DFT results

Crystal  Space group  Case  Theory  Result  experiment
trigonal CeHgBr6  P-31m, trigonal  -  r2SCAN+rVV10 shifted to the HSE06 gap  calculated absorption onset relative to the band gap 0.06 eV; threshold energy for direct absorption of 10 per micrometer 2.55 eV; optical absorption coefficient for vertical transitions at a wavelength of 589 nm 0.00 per μm; ideal solar cell efficiency for a 0.5 μm thick absorber with direct absorption only 13.9 %  -
monoclinic Li3Mg2OsO6  C2/m, monoclinic  -  DFT (r2SCAN)  ΔE to next VB (same spin) 0.18 eV  -
Z-phase NbCrN  -  -2% uniaxial strain along [001]  MACE-MPA-0 (machine-learned potential)  volume per atom 11 Å³ per atom  unstrained NbCrN (P4/nmm): volume = 11.36 Å³/atom (diffraction)
tetragonal ordered BiOBr0.5Cl0.5  P4mm, tetragonal  -  r2SCAN, static, by perturbation theory  static SHG d_max (parallel polarizations) 10.43 pm/V; powder average of the second-order non-linear coefficient d at zero frequency 4.90 pm/V  -
monoclinic Ba8In2Sn  C2/m, monoclinic  -  DFT (r2SCAN)  barium 5d density of states at the Fermi energy per eV per barium atom 0.35; indium 5s density of states at the Fermi energy per eV per indium atom 0.017; indium 5p density of states at the Fermi energy per eV per indium atom 0.27; tin 5s density of states at the Fermi energy per eV per tin atom 0.017; tin 5p density of states at the Fermi energy per eV per tin atom 0.12  -
tetragonal CuIr2O6  P42/mnm, tetragonal  -  DFT (r2SCAN)  bulk modulus 242 GPa  -
tetragonal Ti8CoPd3  P4/mmm, tetragonal  -  PBEsol+DMFT  largest persistent d-electron local moment in the paramagnet 0.333 Bohr magnetons; instantaneous d-shell moment (maximum over sites) 1.666 Bohr magnetons; quasiparticle mass enhancement 1.263  -
wurtzite-stannite CZGeSe  -  -  rVV10  formation enthalpy -0.3 eV atom⁻¹  -
rhombohedral MgIn2N2  R-3m, rhombohedral  interstitial Na (Na(i))  the study of a defect (r2SCAN, against HSE06's band edges)  ΔH_f of the defect at E_F = E_VBM + E_g/2 in its most favorable growth limit 3.37 eV; interstitial E_f at E_F = E_g/2 (elemental chemical potential) 2.54 eV  -
tetragonal Ti3Se2  I4/mmm, tetragonal  -  HSE06+D3(BJ)  electronic density of states near the Fermi level (within about 0.4 eV) 0.334 states/eV per atom; maximum zone-centre phonon frequency ω_max of the modelled cell 357.7 cm^-1  -
orthorhombic strontium pyrotantalate (Sr2Ta2O7)  Cmc21, orthorhombic  free carriers (electrons)  r2SCAN + spin-orbit coupling  thermoelectric power at 600 K and a carrier density of 1e+18 cm⁻³ -592 μV K⁻¹; thermoelectric power at 600 K and a carrier density of 1e+19 cm⁻³ -394 μV K⁻¹; thermoelectric power at 600 K and a carrier density of 1e+20 cm⁻³ -204 μV K⁻¹; thermoelectric power at 600 K and a carrier density of 1e+21 cm⁻³ -80 μV K⁻¹  -
Mn4Nb2O9  P-3c1  -  r2SCAN+U  conduction-band density-of-states effective mass 1.8 m₀; N_C (300 K) 5.9e+19 cm^-3; energy of the next same-spin conduction band above the lowest conduction band 0.08 eV; effective mass of a hole (m*_h) 7.7 m₀; density of states effective mass of holes 11 m₀; hole effective density of states (Nv) at 300 K 8.6e+20 cm^-3  -
tetragonal MgPd5S  P4/mmm, tetragonal  -  DFT (r2SCAN)  elastic constant C11 208 GPa; elastic constant C12 136 GPa; elastic constant C13 108 GPa; elastic constant C33 223 GPa; elastic constant C44 41.3 GPa; elastic constant C66 80.2 GPa  -
tetragonal NiPd9Pt2  P4/mmm, tetragonal  -  DFT (r2SCAN)  volume per atom 15 Å³ per atom  -
tetragonal Zr3Ni4Bi2Sb2  I-42m, tetragonal  -  DFT (r2SCAN)  principal EFG component V_zz at the Ni site -2.69 ×10²¹ V/m²; asymmetry parameter of the electric field gradient at Ni 0.67; unsigned quadrupole coupling constant (QCC) of Ni 10.6 MHz; highest nuclear quadrupole resonance frequency of nickel 5.66 MHz; principal EFG component V_zz at the Bi site -25.7 ×10²¹ V/m²; asymmetry parameter of the electric field gradient at Bi 0.44  -
WSeS/HfS2 bilayer  -  -  r2SCAN+rVV10  binding energy between the layers 15.62 meV Å⁻²; interlayer distance d 3.318 Å; interface dipole energy -0.021 eV  -